CuSCN in Pbca by DFT (r2SCAN) → lattice parameter along the a axis 6.618 Å, b 10.965 Å, lattice parameter c 7.164 Å; vs observed: a = 6.662, b = 10.994, c = 7.224 Å (diffraction, on the paper's own axes)
ScS in P63/mmc by DFT (r2SCAN) → bulk modulus K 105 GPa
Im-3 IrAs3(100) on Fm-3m SrS(100) by r2SCAN+rVV10 → work of separation W<sub>sep</sub> 0.535 J m⁻², shortest film–substrate distance 2.45 Å, interfacial dipole energy 1.27 eV
Mg2Pd5Te in Pbam by DFT (r2SCAN) → worst-axis ρ<sub>0λ</sub> 17.6 ×10⁻¹⁶ Ω m²
C<sub>12</sub>H<sub>12</sub>CuN<sub>4</sub>O<sub>4</sub> in C2/c by r2SCAN+rVV10 → band gap pressure coefficient 18.0 meV/GPa, computed V(dE_g/dV) -0.29 eV, computed V(∂E<sub>g</sub>^dir/∂V) -0.35 eV, bulk modulus 16.3 GPa
KNaNpO3 in P21/m by DFT (r2SCAN) → computed smallest direct band-gap energy E<sub>g</sub>,dir 1.07 eV, computed E<sub>g</sub> (with SOC) 0.95 eV
CaGaSb in Pnma by r2SCAN+rVV10 → energy offset between the first and second valence bands 0.00 eV
AgGeSbO<sub>5</sub> in C2/c, conduction-band electrons by r2SCAN+SOC (remark: The undoped crystal's own electrons and holes change the coefficient by 10 μV/K or more up to 10¹⁸ per cm³ at 900 K, and the second set's often at heavier doping and lower temperature too. Those values hang on the gap, and on giving electrons and holes the same relaxation time. r2SCAN usually makes a gap too narrow. HSE06 gives these bands a gap of 2.05 eV) → highest power factor normalised by the relaxation time at room temperature 2.3 ×10¹⁰ W/(m K² s), highest power factor normalised by the relaxation time at 600 K 6.4 ×10¹⁰ W/(m K² s), highest power factor normalised by the relaxation time at 900 K 12 ×10¹⁰ W/(m K² s)
MnAl<sub>2</sub>O<sub>4</sub> spinel in Fd-3m by hybrid DFT (HSE06) → computed bandgap energy 4.62 eV
CuAu<sub>3</sub>TeSe in R3m by HSE06+D3 → ΔE<sub>f</sub> 0.17 eV/atom
Ba<sub>3</sub>PdAu in C2/m by DFT (r2SCAN) → Ba 5d partial density of states at the Fermi level per eV per Ba atom 0.73, Pd 4d partial density of states at the Fermi level per eV per Pd atom 0.083, Au 5d partial density of states at the Fermi level per eV per Au atom 0.024
ThReI in R-3m by r2SCAN+rVV10 → R at λ = 450 nm 31 %, R at λ = 550 nm 38 %, R at λ = 633 nm 38 %, R at λ = 650 nm 37 %
CsCl-type RuSi in Pm-3m, -3.6% strain applied along the [111] axis by DFT (r2SCAN) → minimum optical phonon frequency ω<sub>min</sub> at the Γ point (imaginary modes negative) 201.0 cm⁻¹
Cd<sub>5</sub>MnPt<sub>6</sub> in Immm by HSE12 → magnetic moment 0.40 μB per atom
Ag2CdSiS2Se2 in C2 by DFT-PBEsol → bulk modulus K 60 GPa
3R-MoS<sub>2</sub>, V<sub>Mo</sub> defect by r2SCAN+rVV10 with HSE06 band edges → no. of unpaired electrons for defect charge 0 0.00, no. of unpaired electrons for defect charge -1 1, no. of unpaired electrons for defect charge -2 0.00
half-Heusler TaFeSb, conduction-band electrons by HSE06+SOC → thermoelectric power (TEP) at 900 K with doping of 1e+18 per cubic centimetre -650 μV K⁻¹, thermoelectric power (TEP) at 900 K with doping of 1e+19 per cubic centimetre -454 μV K⁻¹, thermoelectric power (TEP) at 900 K with doping of 1e+20 per cubic centimetre -266 μV K⁻¹, thermoelectric power (TEP) at 900 K with doping of 1e+21 per cubic centimetre -148 μV K⁻¹
NiCu<sub>5</sub> in Amm2 by DFT (r2SCAN) → average Bader volume of Ni 11.4 Å^3, average Bader volume of Cu 11.2 Å^3
C in Fd-3m, interstitial Mn by r2SCAN with HSE06 band edges → PL FWHM (300 K, electron capture, initial charge +1) 0.39 eV
CrCmO<sub>4</sub>Cl in C2/m by DFT (r2SCAN) → E above hull 0.0 meV per atom, cohesive energy of the solid 5.31 eV/atom, volumetric mass density 5.56 g/cm^3, M<sub>tot</sub> 0.00 μB per formula unit, ΔE<sub>f</sub> with SOC -2.453 eV/atom
Mo3SCl7 in Cm by hybrid DFT (HSE06) → largest unsigned sphere-projected magnetic moment among molybdenum sites 2.06 μB
GdCu4Au in F-43m by DFT (r2SCAN) → EFG tensor eigenvalue V<sub>zz</sub> for Gd 0.00 ×10²¹ V/m², EFG tensor eigenvalue V<sub>zz</sub> for Cu -3.96 ×10²¹ V/m², copper electric field gradient (EFG) asymmetry parameter 0.00, Cu NQCC (absolute value) 21.1 MHz, highest Cu NQR frequency 10.5 MHz, EFG tensor eigenvalue V<sub>zz</sub> for Au 0.00 ×10²¹ V/m²
benitoite-type BaTiSi<sub>3</sub>O<sub>9</sub>(0001) with a hexagonal Pt<sub>2</sub>Si<sub>3</sub>(0001) overlayer by r2SCAN+rVV10 with HSE06 band edges (remark: this method failed a lab check: a barrier's change between two metals on one substrate) → φ<sub>Bn</sub> 1.90 eV, φ<sub>Bp</sub> 3.17 eV
(010) Ag<sub>2</sub>Te<sub>3</sub> surface in Immm, film 13.0 angstroms in thickness by hybrid DFT (HSE06) (remark: doubtful) → density of states within about 0.2 eV of the Fermi energy 0.247 states/eV per atom
pyroxene CaNiGe<sub>2</sub>O<sub>6</sub> by r2SCAN+U → √⟨u²⟩ per Cartesian component for Ca at 298 K 0.083 Å, √⟨u²⟩ per Cartesian component for Ni at 298 K 0.070 Å, √⟨u²⟩ per Cartesian component for Ge at 298 K 0.066 Å, √⟨u²⟩ per Cartesian component for O at 298 K 0.084 Å
grossite CaAl<sub>4</sub>O<sub>7</sub>(11-1) with an ε-Cu<sub>15</sub>Si<sub>4</sub>(110) overlayer by r2SCAN+rVV10 with HSE06 band edges (remark: this method failed a lab check: a barrier's change between two metals on one substrate) → φ<sub>Bn</sub> 2.87 eV, φ<sub>Bp</sub> 3.01 eV
MgIr3Si7 in R-3c by DFT (r2SCAN) → absorption cross section per particle volume (C<sub>abs</sub>/V) for a small sphere immersed in water, 400 to 700 nm 7.1 μm²/μm³, absorption cross section per particle volume (C<sub>abs</sub>/V) for a small sphere immersed in water, 700 to 1350 nm 3.8 μm²/μm³
BaAu<sub>2</sub>P<sub>4</sub> in Fddd, Se<sub>P</sub> defect by hybrid DFT (HSE06) (remark: further charges may be stable) → ε(0/+) − E<sub>v</sub> 0.67 eV, E<sub>c</sub> − ε(0/+) 0.01 eV
Cs<sub>3</sub>LiGe<sub>4</sub> in Pnma by DFT (r2SCAN) → average volume per atom 35.7 Å³ per atom
BaVS<sub>3</sub> in Pm-3m, under 6 GPa pressure by DFT (r2SCAN) (remark: doubtful) → maximum local spin moment 0.980 μB
CsLiCdP<sub>2</sub>O<sub>7</sub> in Pmc2<sub>1</sub> by hybrid DFT (HSE06) → computed bandgap energy 5.63 eV
In<sub>2</sub>Al<sub>4</sub>Se<sub>5</sub>S in Cm by PET-OMat-S+D3(BJ) (machine-learned potential) → average volume per atom 25.8 Å³ per atom